Computed values

hexagonal In3Rh2Ca3 (P-62m, #189) | r2SCAN meta-GGA | nearest-neighbour Rh–In distance: 2.72 Å | nearest-neighbour Ca–Rh distance: 3.09 Å
orthorhombic RhTiAs (Pnma, #62) | r2SCAN meta-GGA | cell volume per atom: 15 Å^3/atom [expt.: volume 14.88 Å³/atom (diffraction)]
orthorhombic yttrium oxide fluoride (Pnma, #62), at 600 K | r2SCAN meta-GGA | lattice thermal conductivity κ_L: 4.0 W m⁻¹ K⁻¹ | phonon thermal conductivity of the isotopically pure crystal: 4.0 W m⁻¹ K⁻¹ | phonon thermal conductivity for a grain size of 100 nm: 3.4 W m⁻¹ K⁻¹ | lattice heat diffusivity: 1.3 mm²/s | constant-volume volumetric heat capacity ρc_v: 3.02 MJ/(m³ K) | C_v-weighted anharmonic phonon linewidth as % of frequency: 5.5
Na5NdW4O16 (I41/a) | HSE06 hybrid DFT (remark: 4f levels left out) | computed E_g^dir: 6.31 eV | computed E_g^SOC: 6.24 eV | computed min. direct gap (incl. SOC): 6.24 eV
SrGa2Si2O8 (P21/c), interstitial H | r2SCAN with HSE06 band edges | transition level ε(+/-) measured from the VBM: 4.38 eV | transition level ε(+/-) measured down from the CBM: 1.59 eV
monoclinic Ga3AsSe3 (Cm, #8) | r2SCAN+rVV10 | shear modulus: 29.0 GPa | tensile modulus: 72.1 GPa | Poisson ratio: 0.24 | density ρ: 5.13 g cm⁻³ | bulk modulus of elasticity: 46.3 GPa | elastic anisotropy index Aᵁ: 0.85
tetragonal Rh6MoV (P4/mmm, #123) | r2SCAN meta-GGA | unscreened Drude ħω_p: 5.63 eV | energy of the lowest plasmon mode: 9.61 eV | plasmonic quality factor −ε_1/ε_2 at 633 nm: 0.09 | solar absorptance of an opaque sample: 27 % | light transmittance τ_v of a 10 nm layer: 5 % | energy width ΔE of the hyperbolic window: 0.00 eV
monoclinic RhHfY (C2/m, #12) | r2SCAN meta-GGA | E_f: -0.6 eV per atom